[r²SCAN] NbS2Cl2 (space group #12): atomic volume = 23 Å3/atom [measured: volume 21.90 Å³/atom (diffraction)]
[the learned potential PET-MAD, at its own relaxed structure and not DFT's] YAg3Ga2 (space group #191): MLIP-relaxed volume = 19.24 Å3/atom, formation energy ΔEf with structures relaxed and evaluated by a machine-learned interatomic potential = -0.244 eV per atom, MLIP energy above competing phases (MLIP-relaxed structures) = 147 meV per atom
[r²SCAN] Ba2CdAs2 (space group #36): D_calc = 5.42 g cm⁻³, decomposition energy ΔEd (compound minus competing phases) = -70 meV per atom, cohesive energy Ec = 3.34 eV per atom
[r²SCAN] HfW2C3 (space group P-3m1): D_calc = 14.70 g cm⁻³, decomposition energy ΔEd (compound minus competing phases) = 268 meV per atom, cohesive energy Ec = 7.74 eV per atom, Fermi-level density of states = 0.44 per eV per atom
[SevenNet-0 (machine-learned potential)] antifluorite Rb2Se (space group Fm-3m), +1.5% biaxial strain in the (001) plane: strain energy Es = 1.602 meV per atom, avg. in-plane stress (+ = tension) = 0.379 GPa
[a constant relaxation time in r²SCAN with spin-orbit coupling] thallium tantalum selenide (space group #217), temperature: 600, doping: 21: n-type Seebeck coefficient S (CRTA, n = 10²¹ cm⁻³, T = 600 K) = -124 uV/K, thermopower at 600 K for hole doping of 10²¹ cm⁻³ within the constant scattering time approximation = 152 uV/K
[GGA-PBE] Ca3Bi (space group #194): D_calc = 4.05 g cm⁻³, decomposition energy ΔEd (compound minus competing phases) = 131 meV per atom, cohesive energy Ec = 2.51 eV per atom, Fermi-level density of states = 0.76 per eV per atom
[r²SCAN+D3(BJ)] tolbachite (copper(II) chloride), isolated sheet, 1 layer: energy of cleavage = 0.2 J/m2
[r²SCAN] InSe, doped with 10^17.35 cm⁻³ Cd and 10^20.5 cm⁻³ Te, grown at 650 °C with anion share 0.71: common logarithm of the number of holes per cubic centimeter = 17.23, log₁₀ of the concentration of compensating charges in cm⁻³ = 15.79, log10 of the solid solubility limit in atoms/cm³ = 18.29, supersaturation in energy terms = -0.167 eV
[Boltzmann equation in PET-MAD, on a structure that the potential relaxed and DFT didn't] Ba2ZnS3 (space group Pnma), temperature: 300: off-diagonal share of the lattice thermal conductivity at 300 K in an MLIP-based BTE calculation = 12 %, relative weight of the four-phonon channel in the scattering of phonons that carry heat, from MLIP-based Boltzmann transport at 300 K = 5 %, phonon mean-free-path at a normalised accumulated thermal conductivity of 0.5 at 300 K (Peierls–Boltzmann equation, ML interatomic potential) = 21.4 nm
[r²SCAN] lead(II) oxide (space group #129): D_calc = 8.74 g cm⁻³, decomposition energy ΔEd (compound minus competing phases) = -196 meV per atom, cohesive energy Ec = 4.08 eV per atom [measured: density 9.35 g/cm³ (red, tetragonal (litharge), 303 K, X-ray), cohesive energy 3.4214 eV per atom (red, 0 K)]
[r²SCAN] Sr3Ca3IrPt2 (space group #189): D_calc = 6.47 g cm⁻³, decomposition energy ΔEd (compound minus competing phases) = 12 meV per atom, cohesive energy Ec = 3.97 eV per atom, Fermi-level density of states = 0.34 per eV per atom
[GGA-PBEsol] AlBAs2 (space group #160): D_calc = 4.287 g cm⁻³, avg. NN distance rNN = 2.180 Å, unit-cell parameter a = 3.678 Å, unit cell dimension c = 18.61 Å, average distance from the As site to the atoms in its nearest-neighbour shell = 2.239 Å
[DFT-LDA] HfSeTe (space group P-3m1), sheet, 2 layers: energy of cleavage = 0.3 J/m2
[PET-OMAD, quasi-harmonic to first order (on a structure that the potential relaxed and DFT didn't)] KPd3TlS2 (space group #166): orientationally averaged coefficient of linear thermal expansion α at 300 K from a machine-learned interatomic potential = 33.0 ppm/°C, a-axis CTE at 300 K (MLIP) = 4.9 ppm/°C, coefficient of thermal expansion in the b direction at 300 K calculated with a machine learning interatomic potential = 4.9 ppm/°C, MLIP-predicted c-axis CTE at 300 K = 89.3 ppm/°C
[GGA-PBEsol] Nb2CIn MAX phase (space group #194): atomic volume = 15 Å3/atom